Calculated properties

B3LYP predicts that zinc-blende ZnS (under 12 GPa pressure) has a calculated energy band gap of 4.22 eV. When ZnS (sphalerite, F-43m) at ambient pressure is measured, the band gap is 3.7 eV (0 K).

HSE06 predicts that Na4OI2 in I4/mmm has a calculated energy band gap of 3.66 eV.

BLYP predicts that TiSiC2 in P-4m2 has a calculated energy band gap of 0.47 eV.

HSE06 predicts that the sodium gadolinium sulfide NaGdS2 in C2/m, no. 12 has a calculated energy band gap of 3.02 eV. Measurements on NaGdS2 (R-3m) find a band gap of 3.76 eV (doped, band edge in photoluminescence excitation).

HSE06 gives the cesium silver lutetium chloride Cs2AgLuCl6 in Fm-3m, no. 225 a calculated energy band gap of 5.24 eV.

DD-r2SCANH with spin-orbit coupling gives the thallium platinum chloride Tl2PtCl6 in Fm-3m, no. 225 a calculated energy band gap of 3.30 eV.

r²SCAN predicts that CsC2N3 in Imm2, no. 44 has a calculated energy band gap of 4.66 eV.

HSE06 gives Cs2AgBiCl6 double perovskite in Fm-3m, no. 225 a calculated energy band gap of 2.76 eV. Measurements on it find a band gap of 2.77 eV (elpasolite (double perovskite), powder, indirect).

GW (G0W0 from PBE) predicts that the magnesium antimonide Mg3Sb2 in P-3m1, no. 164 (under uniaxial strain of -1.5% in the [11-20] direction) has a calculated energy band gap of 0.48 eV. When unstrained Mg3Sb2 (α, P-3m1) is measured, the band gap is 0.82 eV (298 K).

GGA-PBEsol gives Ga2NP in P-4m2, no. 115 a calculated energy band gap of 0.00 eV.

r²SCAN gives the (11-20) facet of mercury zinc sulfide Hg2Zn3S5 in R3m, no. 160 (t_film = 7.8 Å) a calculated energy band gap of 1.82 eV.

HSE06 predicts that Zn2NCl in I-42d, no. 122 has a calculated energy band gap of 3.19 eV. In the lab, Zn2NCl (Pna21) shows a band gap of 3.21 eV.

HSE06 gives CsSbO(OH)4 in I222 a calculated energy band gap of 4.99 eV.

HSE06 gives the sodium lithium uranium oxide NaLiUO4 in Pnma, no. 62 a calculated energy band gap of 3.95 eV.

DD-r2SCANH gives NaLiCO3 in P-62m a calculated energy band gap of 9.22 eV.

HSE06 gives the potassium indium oxide KInO2 in Fd-3m, no. 227 a calculated energy band gap of 3.28 eV.

HSE06 gives MgZnSiGeO6 in R3, no. 146 a calculated energy band gap of 5.30 eV.

HSE06+D3 predicts that ZnIn2S4 in P63mc has a calculated energy band gap of 1.23 eV. Experiment gives it a band gap of 2.46 eV (powder, diffuse reflectance).

GW (G0W0 from PBE) predicts that wurtzite BP has a calculated energy band gap of 1.75 eV. In experiments on BP (F-43m), the band gap is 2.1 eV (indirect).

HSE06 predicts that the magnesium lead zinc telluride MgPb2ZnTe4 in Cm, no. 8 has a calculated energy band gap of 1.70 eV.

DD-RSH-CAM with spin-orbit coupling gives BiSBr in Pnma, no. 62 a calculated energy band gap of 2.29 eV. Experiment gives it a band gap of 1.88 eV (SbSI type).

HSE06@PBE gives the (100) facet of indium gallium telluride InGaTe5 in I-4, no. 82 (t_film = 11.9 Å) a calculated energy band gap of 1.67 eV.

r²SCAN gives KLiS2O7 in P1, no. 1 a calculated energy band gap of 6.35 eV.

LDA predicts that the cesium rubidium iodide CsRbI2 in P4/mmm, no. 123 has a calculated energy band gap of 3.68 eV.